Simulation summary

Measurements on TaHfC2 (alloy, Fm-3m) find a Young's modulus of 559.3 GPa.
Q: What does PET-MAD-S 1.6 (machine-learned potential) give for TaHfC₂ in P4/mmm?
A: The polycrystalline shear modulus in the Voigt-Reuss-Hill approximation is 158.6 GPa, the E_VRH is 390.2 GPa, the C11 is 442.0 GPa, the C12 is 205.2 GPa, the C13 is 75.98 GPa and the C33 is 570.5 GPa.